Calculated properties

HfNbC$_2$ in P4/mmm, 1/1 SL by RPBE (remark: doubtful) -> density of states within about 0.4 eV of the Fermi level 0.300 states/eV per atom
NaZnP in F$\bar{4}$3m by r2SCAN+rVV10 -> volume 18.4 Å³/atom
BiSb$_3$Se$_2$Te$_4$ in Cm, 2D slab, 2-layer-thick film by PBE+D3(BJ) -> cleavage energy 0.45 J/m2
GaAs, +3% [001] uniaxial strain by GLLB-SC -> hole mass (harmonic mean over directions) 0.077 m_e; vs lab value: unstrained GaAs (F-43m): hole mass = 0.51 m_e (300 K)
TlIF$_4$ in C2/m by HSE06 -> calculated band gap 3.96 eV
rutile ZnF$_2$ in P4$_2$/mnm by PBEsol -> shear modulus (Hill average) 35.26 GPa, Young's modulus (Hill average) 95.74 GPa, elastic constant C11 126.0 GPa, elastic constant C12 99.07 GPa, elastic constant C13 94.51 GPa; vs lab value: shear modulus = 39.4 GPa, C11 = 125.5 GPa, C12 = 91.8 GPa, C13 = 83 GPa
La$_2$NiCoO$_6$ in R$\bar{3}$ by r2SCAN+U -> density 7.13 g/cm³, energy above competing phases -15 meV/atom
SnSe grown at 300 °C (anion share 1) with Na at a doping level of 10^18.85 cm⁻³ by VASP (PBEsol with hybrid band edges) -> log10 of the holes per cm³ 18.85, log10 of the compensating charge per cm³ 12.03, supersaturation -0.137 eV